Computed values

With HISS, we obtain for CoSnCl5F [P1] (P = 0.5 GPa) a cell volume per atom of 21.3 Å^3/atom.
Calculations on Sc5NiGa4 [P4/mmm] with r2SCAN meta-GGA yield a cell volume per atom of 18.0 Å^3/atom.
Calculations on AgCuAlGaSe2Te2 [C2] (1/1 superlattice) with r2SCAN meta-GGA yield a cell volume per atom of 26.0 Å^3/atom.
With r2SCAN meta-GGA, we obtain for HfTaB4 [P6/mmm] a cell volume per atom of 9.5 Å^3/atom.
Calculations on CsCl-type MgAg with vdW-DF2 yield a cell volume per atom of 19.8 Å^3/atom. When it is measured, the volume is 18.00 Å³/atom (diffraction).
With r2SCAN meta-GGA, we obtain for CaCuF4 [I4/mcm] a cell volume per atom of 12.4 Å^3/atom. As measured, it has a volume of 12.43 Å³/atom (diffraction).
With GGA-PBEsol, we obtain for KPt2Se3 [R-3m] a cell volume per atom of 25.3 Å^3/atom.
With PET-OMat-S (machine-learned potential), we obtain for MoReGaC [P-3m1] a cell volume per atom of 13.2 Å^3/atom.
Calculations on K2CuF4 [Cmce] with r2SCAN meta-GGA yield a cell volume per atom of 15.4 Å^3/atom. When it is measured, the volume is 15.85 Å³/atom (diffraction).
With r2SCAN meta-GGA, we obtain for MnSn2S4 [Imma] a cell volume per atom of 22.4 Å^3/atom.
Calculations on Hf3NiAl2C [Fd-3m] with r2SCAN meta-GGA yield a cell volume per atom of 15.3 Å^3/atom.
Calculations on Mg3IrO5 [C2/m] (no spin) with r2SCAN meta-GGA yield a cell volume per atom of 10.3 Å^3/atom.
Calculations on BaMg5O6 [C2/m] with r2SCAN meta-GGA yield a cell volume per atom of 11.5 Å^3/atom.
With rVV10, we obtain for NbS2 [R3m] a cell volume per atom of 19.7 Å^3/atom.
Calculations on Ca2La5Y [I4/mmm] with r2SCAN meta-GGA yield a cell volume per atom of 38.2 Å^3/atom.
With SevenNet-0 (machine-learned potential), we obtain for Li14MnCuO9 [P3] (+1% biaxial strain in the (0001) plane) a cell volume per atom of 9.7 Å^3/atom.
Calculations on ScZrInGa [P4mm] with TPSS yield a cell volume per atom of 20.1 Å^3/atom.
Calculations on IrAl2 [I4/mmm] with r2SCAN meta-GGA yield a cell volume per atom of 14.2 Å^3/atom.
Calculations on ScCrMn [I2_12_12_1] with r2SCAN meta-GGA yield a cell volume per atom of 18.0 Å^3/atom.
With DFT-LDA, we obtain for CdZn3SeTe3 [Amm2] (-0.5% biaxial strain in the (010) plane) a cell volume per atom of 27.2 Å^3/atom.
Calculations on pyrochlore Sn2Ta2O7 with r2SCAN meta-GGA yield a cell volume per atom of 13.7 Å^3/atom. As measured, it has a volume of 13.08 Å³/atom (diffraction).
With r2SCAN meta-GGA, we obtain for Mn12Fe17 [I-43m] a cell volume per atom of 12.4 Å^3/atom.
With r2SCAN+rVV10, we obtain for C12H10AgN5O3 [P-1] a cell volume per atom of 9.7 Å^3/atom.
Calculations on Ti2PdNiSi4 [Pm] (-2.4% uniaxial strain along [010]) with HSE06 hybrid DFT yield a cell volume per atom of 13.6 Å^3/atom.